Simulation summary

Crystal & Symmetry & Functional & Remark & Magnetic moment [μB/atom] & experimental value \\
\hline
LiCo$_{3}$Si$_{2}$ & P-3m1 & r2SCAN & - & 0.00 & - \\
BaOs$_{2}$B$_{2}$ & Fddd & r2SCAN & - & 0.00 & - \\
MnPdGe & Pnma & r2SCAN & the magnetic order is undecided & 0.00 & MnPdGe (P-62m): net moment 1.17 μB/atom (at 6 K) \\
Rb2KPOS3 & Cm & r2SCAN & - & 0.00 & - \\
Pt$_{2}$SnBi & P-6m2 & PBEsol & - & 0.00 & - \\
LiRh$_{2}$B$_{2}$ & Fddd & r2SCAN & - & 0.00 & - \\
Rb2SrP2O7 & C2/c & r2SCAN & - & 0.00 & - \\
rhombohedral FeF3 & R-3c & RPBE & not the ground state & 1.25 & - \\
Sr$_{2}$P$_{2}$Se$_{6}$ & P2$_{1}$/c & r2SCAN+rVV10 & - & 0.00 & - \\
SnBr$_{2}$F$_{2}$ & P4/mmm & rev-vdW-DF2 & - & 0.00 & - \\
CuBeAs & F-43m & HSEsol & - & 0.00 & - \\
ZnMnF$_{4}$ & I4$_{1}$md & r2SCAN+U+rVV10 & - & 0.00 & - \\
Ra$_{2}$BiTaO$_{6}$ & R32 & HSE06 & - & 0.00 & - \\
FrTaCl$_{6}$ & P6$_{3}$mc & HSEsol & - & 0.00 & - \\
Li$_{2}$MnZr$_{2}$I$_{12}$ & P-31m & r2SCAN+rVV10 & the magnetic order is undecided & 0.00 & - \\
Ca$_{2}$VBr$_{3}$Cl$_{3}$ & P2/m & PBE & - & 0.33 & - \\
In4Sb3Te & P-43m & r2SCAN+rVV10 & - & 0.00 & - \\
Pt$_{5}$AgP & P4/mmm & r2SCAN+rVV10 & - & 0.00 & - \\
Ba$_{2}$CaGaTe$_{4}$I & Cmc2$_{1}$ & r2SCAN & - & 0.00 & - \\
MoO$_{3}$·H$_{2}$O & P2$_{1}$ & r2SCAN & - & 0.00 & - \\
Li2MnH4 & Fd-3m, no. 227 & r2SCAN & - & 0.00 & - \\
Ta$_{2}$Ni$_{2}$Os & P4/mmm & PBE & - & 0.00 & - \\
BaCuSi & P-6m2 & PBEsol & - & 0.00 & - \\
Cs$_{2}$SiS$_{3}$ & C2/m & r2SCAN+rVV10 & - & 0.00 & - \\